According to r2SCAN and r2SCAN+rVV10, antifluorite sodium telluride has a highest polar longitudinal frequency of 190 cm-1.

According to r2SCAN with HSE06 band edges, the Cu2Sb–6H-SiC (0001) interface (remark: this method failed its lab check) has an electron barrier of 1.10 eV and a hole barrier of 1.81 eV.

According to the study of doping limits (r2SCAN, against HSE06's band edges), NaGe2N3 (Cmc21) has a p-type doping limit above the valence-band top of 0.97 eV and a n-type doping limit below the conduction-band bottom of -0.24 eV.

At the r2SCAN+U and HSE06 level, Ti3NbO8 (C2/m) shows a strongest infrared line of 126 cm-1, a strongest infrared line's intensity of 3651 km/mol, a total infrared intensity of 25391 km/mol and a highest polar longitudinal frequency of 824 cm-1.

At the r2SCAN meta-GGA level, AlFe2Hf (No. 123) (P4/mmm order with 33% unlike pairs) shows a calculated band gap of 0.00 eV.

At the r2SCAN+U level, VNbAc2O6 (No. 148) shows an energy above hull of 33 meV/atom, a density of 8.52 g/cm³ and a formation energy with spin-orbit coupling of -3.243 eV/atom.

According to r2SCAN with HSE06 band edges, the Se vacancy in ScAgSrSe3 (No. 62) (site 4c at 0.12 0.25 0.87) (remark: further charges may be stable) has a zero phonon line (electron capture at charge +2) of 1.37 eV, a relaxation energy (electron capture at charge +2) of 0.60 eV, a mean phonon energy (electron capture at charge +2) of 14 meV, a lower bound on the Huang Rhys factor (electron capture at charge +2) of 43.4, a classical barrier to nonradiative capture (electron capture at charge +2) of 0.25 eV and an emission peak if radiative (electron capture at charge +2) of 0.77 eV.

According to r2SCAN meta-GGA, double perovskite CaBa2TeO6 has a volume of 14.8 Å³/atom.

According to r2SCAN meta-GGA, Ir8YSr3 (No. 160) has a mean Bader charge (Sr) of 1.32 e, a mean Bader charge (Y) of 1.80 e and a mean Bader charge (Ir) of -0.72 e.

According to r2SCAN meta-GGA, HfCoRuIn (F-43m) has a volume of 15.9 Å³/atom.

At the r2SCAN+U shifted to the HSE06 gap level, FeMnLaO5 (No. 55) shows a refractive index at 589 nm (along a) of 2.26, a refractive index at 589 nm (along b) of 2.49 and a refractive index at 589 nm (along c) of 2.37.

According to PET-OMAD-S (machine-learned potential), Au3PSe4 (No. 31) has a formation energy of 0.06 eV/atom.

At the r2SCAN+U level, BaFe2Se4O12 (No. 13) shows a rms displacement along one axis at 0 K (Ba) of 0.042 Å, a rms displacement along one axis at 0 K (Fe) of 0.042 Å, a rms displacement along one axis at 0 K (Se) of 0.040 Å and a rms displacement along one axis at 0 K (O) of 0.063 Å.

At the r2SCAN meta-GGA level, BiSc4SbSe2 (No. 10) shows a mean Bader charge (Sc) of 1.57 e, a mean Bader charge (Bi) of -1.52 e, a mean Bader charge (Sb) of -1.66 e and a mean Bader charge (Se) of -1.56 e.

At the r2SCAN meta-GGA level, α′-InAg3 (No. 221) shows a phonon-limited resistivity at 300 K of 5.8 μΩ cm.

At the r2SCAN+U+rVV10 level, Fe2TlNaBr8 (No. 12) shows a shear modulus of 4.8 GPa, a Young's modulus of 12.7 GPa, a Poisson ratio of 0.33, a density of 4.06 g/cm³, a hydrostatic bulk modulus of 11.9 GPa and a universal anisotropy index of 1.5.

At the r2SCAN meta-GGA level, CuAgCa2F8 (No. 2) shows an electron density of states mass of 14 m_e, an effective density of conduction states at 300 K of 1.3e+21 per cm³, a distance to the next conduction band of its spin of 3.76 eV, a distance to the conduction bottom of the other spin of 1.08 eV, a hole mass of 22 m_e and a hole density of states mass of 10 m_e.

According to r2SCAN meta-GGA, Sn7Y3 (No. 65) has a lattice constant a of 4.381 Å, a lattice constant b of 26.83 Å and a lattice constant c of 4.434 Å.

At the r2SCAN meta-GGA level, Bi3InZr5 (No. 193) shows a quadrupole coupling size (Bi) of 52.4 MHz and a highest NQR line (Bi) of 8.64 MHz.

At the r2SCAN+U+rVV10 level, CuNi2Se2O6Cl2 (No. 12) shows a formation energy of -0.97 eV/atom.

At the r2SCAN+rVV10 level, RbCs3H4 (No. 139) shows a field gradient Vzz (Rb) of -2.13 ×10²¹ V/m², a field gradient's asymmetry (Rb) of 0.00, a quadrupole coupling size (Rb) of 6.88 MHz and a highest NQR line (Rb) of 3.44 MHz.

According to DFT (PBEsol), Al2Gd (No. 227) has an isotropic shear modulus of 65.0 GPa, an isotropic Young's modulus of 154 GPa, an isotropic Poisson's ratio of 0.183, an elastic constant C11 of 173 GPa, an elastic constant C12 of 34.9 GPa and an elastic constant C13 of 34.9 GPa. Experimentally, Al2Gd (Fd-3m) has a C11 of 161 GPa and a C12 of 34.92 GPa (4 K, measured elastic constants).

According to r2SCAN meta-GGA, CaPt2Si4 (Pnma) has a states at the Fermi level of 0.095 per eV per atom.

According to r2SCAN+rVV10, Cd2SbI (Pna21) has a formation energy of -0.27 eV/atom.

At the r2SCAN+rVV10 level, GaInBr3 (No. 14) shows a mean Bader basin volume (In) of 30.6 Å³, a mean Bader basin volume (Ga) of 15.7 Å³ and a mean Bader basin volume (Br) of 38.4 Å³.

According to r2SCAN+rVV10, MnCaC (No. 129) has a mean Bader basin volume (Ca) of 18.8 Å³, a mean Bader basin volume (Mn) of 9.6 Å³ and a mean Bader basin volume (C) of 16.4 Å³.

At the r2SCAN meta-GGA level, Hf7B4C4 (No. 71) shows a resistivity times mean free path along worst axis of 117 ×10⁻¹⁶ Ω m².

At the HSE06 hybrid DFT level, arsenic selenide (As2Se3) (No. 14) shows a calculated layer band gap of 2.58 eV.

At the r2SCAN meta-GGA level, ZnAu6Pd (No. 139) shows a shear modulus of 19.4 GPa, a Young's modulus of 55.9 GPa, a Poisson ratio of 0.44, a density of 16.8 g/cm³, a hydrostatic bulk modulus of 149 GPa and a universal anisotropy index of 1.6.

According to r2SCAN meta-GGA, barium cyanate (BaC2O2N2) (No. 167) has a mean phonon frequency (Ba) of 95 cm-1, a mean phonon frequency (C) of 977 cm-1, a mean phonon frequency (O) of 501 cm-1 and a mean phonon frequency (N) of 696 cm-1.

At the r2SCAN meta-GGA level, the (111) face of Ir2ZnS4 (No. 227) (outermost layer a half-occupied layer of Ir, subsurface Zn) shows an empty surface states below conduction bottom of 1.08 eV and a tensile surface stress averaged over directions of -0.7 N/m.

According to r2SCAN+rVV10, CaZnF4 (001) covered by ZrSi2 (010) has a shortest distance across of 2.24 Å and an interface dipole of 1.23 eV.